Calculations on Sc3AlO6 (#148) with MACE-MPA-0 (machine-learned potential) yield a mean atomic volume of 11 Å³ per atom. Calculations on Y2AuB2 (#65) with r2SCAN meta-GGA yield a mean atomic volume of 17 Å³ per atom. With DFT (PBEsol), we obtain for Sr2Ta2O7 (#12) a mean atomic volume of 18 Å³ per atom. Experimentally, Sr2Ta2O7 (Cmc21) has a volume of 13.84 Å³/atom (diffraction). Calculations on SrGa3Cr9O19 (P63/mmc) with r2SCAN+U yield a mean atomic volume of 10 Å³ per atom. Calculations on a random substitutional alloy of RuSiGe (Ge content 50%) (#198) with r2SCAN meta-GGA yield a mean atomic volume of 14 Å³ per atom. With r2SCAN meta-GGA, we obtain for K2BiPaO6 (#225) a mean atomic volume of 15 Å³ per atom. Calculations on Mo3Cr (#71) (-1% (001) biaxial strain) with r2SCAN meta-GGA yield a mean atomic volume of 14 Å³ per atom. With r2SCAN+rVV10, we obtain for CsGeBr2F (#8) a mean atomic volume of 31 Å³ per atom. With DFT (PBEsol), we obtain for Na2HgSnS2Te2 (#42) (under uniaxial strain of +0.5% in the [001] direction) a mean atomic volume of 32 Å³ per atom. Calculations on TiFeCoGa (#216) with DFT-LDA yield a mean atomic volume of 11 Å³ per atom. Calculations on KI (Fm-3m) with r2SCAN meta-GGA yield a mean atomic volume of 45 Å³ per atom. Experiment gives KI (Fm-3m) a volume of 43.78 Å³/atom (diffraction). Calculations on orthorhombic AgNbO3 (#57) with rVV10 yield a mean atomic volume of 13 Å³ per atom. Experimentally, AgNbO3 (Pbcm) has a volume of 12.15 Å³/atom (292 K, diffraction). Calculations on Au2S2IBr (#1) with HSE06+D3(BJ) yield a mean atomic volume of 25 Å³ per atom. With BLYP, we obtain for PtSi4C4Sn (P3m1) (+1.5% biaxial strain in the (11-20) plane) a mean atomic volume of 14 Å³ per atom. With r2SCAN meta-GGA, we obtain for alpha-B (R-3m) (+0.75% uniaxial strain along [11-20]) a mean atomic volume of 7 Å³ per atom. In experiments on unstrained B (R-3m), the volume is 7.32 Å³/atom (diffraction). Calculations on Co3Si (#194) with DFT-LDA yield a mean atomic volume of 10 Å³ per atom. With r2SCAN+rVV10, we obtain for Al2SnGeS6 (Fdd2) a mean atomic volume of 23 Å³ per atom. Calculations on ordered Mg0.25Hg0.75S (#215) with BLYP yield a mean atomic volume of 27 Å³ per atom. With r2SCAN+rVV10, we obtain for K2CuVS4 (#70) a mean atomic volume of 24 Å³ per atom. Calculations on Ti2V4Si3C3 (#15) with r2SCAN meta-GGA yield a mean atomic volume of 12 Å³ per atom. Calculations on NiIr2Ge3 (#167) with r2SCAN meta-GGA yield a mean atomic volume of 16 Å³ per atom. Calculations on C16H8S4Se4 (#2) with r2SCAN+rVV10 yield a mean atomic volume of 15 Å³ per atom. When it is measured, the volume is 15.25 Å³/atom (293 K, diffraction). Calculations on C32H26N2 (#2) with r2SCAN+rVV10 yield a mean atomic volume of 9 Å³ per atom. With DFT (PBEsol), we obtain for ScCuS2 (#166) a mean atomic volume of 21 Å³ per atom. When ScCuS2 (P3m1) is measured, the volume is 18.40 Å³/atom (diffraction). With HSE06 hybrid DFT, we obtain for In4GaP3Sb2 (R3m) a mean atomic volume of 28 Å³ per atom. Calculations on KScHfTiO6 (#216) with r2SCAN meta-GGA yield a mean atomic volume of 12 Å³ per atom. Calculations on antiperovskite Sr3SnO (Pm-3m) with HSE06 hybrid DFT yield a mean atomic volume of 27 Å³ per atom. Calculations on Pd2Co3In3 (#189) with SOGGA11 yield a mean atomic volume of 17 Å³ per atom. Calculations on Cu2TiS3 (#9) with PET-OMAD-S (machine-learned potential) yield a mean atomic volume of 18 Å³ per atom. With r2SCAN meta-GGA, we obtain for Sc2O3 (R-3) a mean atomic volume of 12 Å³ per atom. In experiments on Sc2O3 (Ia-3), the volume is 11.80 Å³/atom (diffraction). With r2SCAN meta-GGA, we obtain for Li2CoSn5 (#122) a mean atomic volume of 25 Å³ per atom. With HSE06 hybrid DFT, we obtain for CuSbS3 (#14) a mean atomic volume of 25 Å³ per atom.